Q: What does PET-MAD-S 1.6 (machine-learned potential) give for rocksalt SnAs (remark: without LO-TO splitting)?
A: The highest Γ-point phonon frequency is 49 1/cm.

Task: estimate the r2SCAN meta-GGA result for BeB2S4 in I-4 (remark: without LO-TO splitting).
Answer: highest Γ-point phonon frequency 707 1/cm

Q: What does r2SCAN+rVV10 give for PbFCl-type CaBrF in P4/nmm (remark: without LO-TO splitting)?
A: The highest Γ-point phonon frequency is 355 1/cm.

Q: What does SevenNet-0 (machine-learned potential) give for L12 Ni3Ge in Pm-3m (under 12 GPa) (remark: without LO-TO splitting)?
A: The highest Γ-point phonon frequency is 270 1/cm.

Experimentally, SmScO3 (Pnma) has a highest zone-centre phonon of 665 cm⁻¹ (295 K, polarized Raman).
Task: estimate the r2SCAN meta-GGA result for orthorhombic perovskite SmScO3 (remark: without LO-TO splitting).
Answer: highest Γ-point phonon frequency 668 1/cm

Task: estimate the PET-OMAD-S (machine-learned potential) result for SrGaGeH in P3m1 (remark: without LO-TO splitting).
Answer: highest Γ-point phonon frequency 1120 1/cm

In experiments on AlSb (F-43m), the highest zone-centre phonon is 319 cm⁻¹ (infrared reststrahlen reflectivity).
Task: estimate the DFT (PBE) result for cubic AlSb (remark: without LO-TO splitting).
Answer: highest Γ-point phonon frequency 304 1/cm

Task: estimate the PET-OMat-S (machine-learned potential) result for RbICl2 in R-3m (remark: without LO-TO splitting).
Answer: highest Γ-point phonon frequency 246 1/cm

Task: estimate the DFT (PBEsol) result for CdGeN2 in R-3m (remark: without LO-TO splitting).
Answer: highest Γ-point phonon frequency 595 1/cm

As measured, YNbO4 (C2/c) has a highest zone-centre phonon of 832 cm⁻¹ (M fergusonite (monoclinic), Raman-active modes only, Raman spectroscopy).
Q: What does DFT (PBEsol) give for fergusonite YNbO4 in C2/c (remark: without LO-TO splitting)?
A: The highest Γ-point phonon frequency is 801 1/cm.

Task: estimate the DFT (PBEsol) result for KLi2Sb in Fm-3m (remark: without LO-TO splitting).
Answer: highest Γ-point phonon frequency 249 1/cm

Q: What does EAM (force field) give for NiCu2Al in F-43m (at 3 GPa) (remark: without LO-TO splitting)?
A: The highest Γ-point phonon frequency is 293 1/cm.

Q: What does r2SCAN meta-GGA give for Zr2MoO4(PO4)2 in Pbcn (remark: without LO-TO splitting)?
A: The highest Γ-point phonon frequency is 1190 1/cm.

Task: estimate the PET-MAD-S 1.6 (machine-learned potential) result for AuAgIn in F-43m (remark: without LO-TO splitting).
Answer: highest Γ-point phonon frequency 131 1/cm

Task: estimate the DFT (PBEsol) result for TiSi in Fm-3m (remark: without LO-TO splitting).
Answer: highest Γ-point phonon frequency 412 1/cm

As measured, C (diamond, Fd-3m) at ambient pressure has a highest zone-centre phonon of 1332 cm⁻¹ (single crystal, T2g, Raman).
Q: What does DFT (PBEsol) give for cubic diamond (C) (under 20 GPa) (remark: without LO-TO splitting)?
A: The highest Γ-point phonon frequency is 1364 1/cm.

Task: estimate the DFT (PBEsol) result for Cu2ZnTiS4 in Pmn21 (remark: without LO-TO splitting).
Answer: highest Γ-point phonon frequency 429 1/cm

Task: estimate the DFT-LDA result for K4ZnAs2 in R-3m (remark: without LO-TO splitting).
Answer: highest Γ-point phonon frequency 337 1/cm

Q: What does RPBE give for CdZnS2 in P-4m2 (+2.4% equibiaxial strain in (001)) (remark: without LO-TO splitting)?
A: The highest Γ-point phonon frequency is 270 1/cm.

Task: estimate the r2SCAN meta-GGA result for HfAs2O7 in R-3 (remark: without LO-TO splitting).
Answer: highest Γ-point phonon frequency 1032 1/cm

Q: What does PET-MAD-S 1.6 (machine-learned potential) give for CdCuSi in P63/mmc (remark: without LO-TO splitting)?
A: The highest Γ-point phonon frequency is 318 1/cm.

Task: estimate the PET-OMAD-S (machine-learned potential) result for Al2PSb in R3m (remark: without LO-TO splitting).
Answer: highest Γ-point phonon frequency 409 1/cm

Experimentally, unstrained SiC (3C (zinc blende), F-43m) has a highest zone-centre phonon of 797.5 cm⁻¹ (292 K, FTIR reflectance).
Task: estimate the DFT (PBEsol) result for 3C-SiC in F-43m (+2.4% uniaxial strain parallel to [110]) (remark: without LO-TO splitting).
Answer: highest Γ-point phonon frequency 788 1/cm

Task: estimate the DFT (PBEsol) result for WVC2 in P-3m1 (remark: without LO-TO splitting).
Answer: highest Γ-point phonon frequency 704 1/cm

Task: estimate the r2SCAN meta-GGA result for AlTaO4 in I41md (remark: without LO-TO splitting).
Answer: highest Γ-point phonon frequency 891 1/cm

Q: What does PET-MAD-S 1.6 (machine-learned potential) give for TiNbGe in P3m1 (remark: doubtful: it relaxed to a cell whose proportions differ from the given one's by over 8%; without LO-TO splitting)?
A: The highest Γ-point phonon frequency is 288 1/cm.

Task: estimate the MACE-MPA-0 (machine-learned potential) result for WGeC2 in R3m (remark: without LO-TO splitting).
Answer: highest Γ-point phonon frequency 571 1/cm

Q: What does DFT (PBEsol) give for Al3P2Sb in I-4m2 (+0.8% equibiaxial strain in (001)) (remark: without LO-TO splitting)?
A: The highest Γ-point phonon frequency is 405 1/cm.

Q: What does DFT (PBEsol) give for BeCdSSe in P3m1 (remark: without LO-TO splitting)?
A: The highest Γ-point phonon frequency is 515 1/cm.

Task: estimate the MACE-MPA-0 (machine-learned potential) result for TaAlRu2 in P4/mmm (remark: without LO-TO splitting).
Answer: highest Γ-point phonon frequency 352 1/cm

Task: estimate the r2SCAN+rVV10 result for BaHfTeSe2 in Pnma (remark: without LO-TO splitting).
Answer: highest Γ-point phonon frequency 245 1/cm

Task: estimate the AM05 result for CsCl-type CuY (remark: without LO-TO splitting).
Answer: highest Γ-point phonon frequency 147 1/cm